| Formula | Space group | System | Functional | Remark | Result | lab value |
|---|---|---|---|---|---|---|
| ZnCN2 | R-3m | +1% uniaxial strain along [1-100] | r2SCAN+rVV10 | - | volume 10.6 Å³ per atom | unstrained ZnCN2 (I-42d): volume 13.16 Å³/atom (293 K, diffraction) |
| Ba3Si2As4 | No. 15 | - | hybrid DFT (HSE06) | - | formation energy -0.94 eV per atom | - |
| HgCd2S3 | No. 36 | interstitial sulfur, at the allowed chemical potentials that minimize its formation energy | r2SCAN+rVV10 with HSE06 band edges | - | formation energy with Fermi level at valence band top (charge +2) 0.37 eV; formation energy with Fermi level at valence band top (charge +1) 0.77 eV; formation energy with Fermi level at valence band top (charge 0) 1.33 eV; formation energy with Fermi level at valence band top (charge -1) 3.62 eV; formation energy with Fermi level at valence band top (charge -2) 5.52 eV | - |
| TaVCoPt | No. 47 | - | DFT (r2SCAN) | - | sizes of spin moments (with spin-orbit coupling, V) 1.11 μB; sizes of spin moments (with spin-orbit coupling, Co) 1.22 μB | - |
| Bi0.28Ti0.07Te0.65O1.86 glass | - | - | r2SCAN+rVV10 | a learned potential made the glass; this method failed its lab check; its conductivities tend to be low | Allen-Feldman thermal conductivity (100 K) 0.273 W/(m K); Allen-Feldman thermal conductivity (150 K) 0.351 W/(m K); Allen-Feldman thermal conductivity (200 K) 0.407 W/(m K); Allen-Feldman thermal conductivity (250 K) 0.447 W/(m K); Allen-Feldman thermal conductivity (400 K) 0.514 W/(m K); Allen-Feldman thermal conductivity (500 K) 0.536 W/(m K) | - |
| Zn3ScAlS6 | No. 160 | - | rVV10 | - | lowest optical phonon at the zone centre (negative if imaginary) 38.89 cm⁻¹ | - |
| chromium disulfide | No. 160 | - | r2SCAN+rVV10 | - | energy above hull 177 meV/atom; cohesive energy 4.01 eV/atom; density 3.80 g/cm³ | - |
| Tl2InTaCl8 | No. 10 | - | r2SCAN+rVV10 | - | energy above hull 111 meV/atom; cohesive energy 3.53 eV/atom; density 4.35 g/cm³; formation energy with spin-orbit coupling -1.318 eV/atom | - |
| SnGeSe2 | No. 26 | - | r2SCAN+rVV10 | - | bulk over shear modulus 1.46; longitudinal sound speed 3.17 km/s; transverse sound speed 1.90 km/s; mean sound speed 2.10 km/s; Debye temperature 213 K; minimum lattice thermal conductivity 0.45 W/(m K) | - |
| MgHf2Ni2 | No. 127 | - | DFT (r2SCAN) | - | shear modulus 50.9 GPa; Young's modulus 135 GPa; Poisson ratio 0.32; density 9.94 g/cm³; hydrostatic bulk modulus 126 GPa; universal anisotropy index 0.33 | - |
| YH3 | P63cm | - | DFT (r2SCAN) | - | elastic constant (C11) 190 GPa; elastic constant (C12) 53.2 GPa; elastic constant (C13) 19.5 GPa; elastic constant (C33) 173 GPa; elastic constant (C44) 40.7 GPa | - |
| Ti2Ge | No. 139 | - | DFT (r2SCAN) | - | shear modulus 65.7 GPa; Young's modulus 169 GPa; Poisson ratio 0.28; density 5.72 g/cm³; hydrostatic bulk modulus 129 GPa; universal anisotropy index 2.2 | - |
| GeTaSi2C3Sn | No. 8 | - | hybrid DFT (HSE06) | - | lowest optical phonon at the zone centre (negative if imaginary) 115.4 cm⁻¹ | - |
| Mo2CuAl | No. 123 | - | DFT (r2SCAN) | - | lowest optical phonon at the zone centre (negative if imaginary) 141.8 cm⁻¹ | - |
| RbLaO2 | No. 166 | T = 300 K | DFT (r2SCAN) | - | frequency below which heat is carried in 100 nm grains (50%) 86 cm-1; frequency below which heat is carried in 100 nm grains (90%) 189 cm-1 | - |
| Na2MnSe2 | Ibam | - | r2SCAN+rVV10 | - | distance to the next valence band of its spin 0.12 eV | - |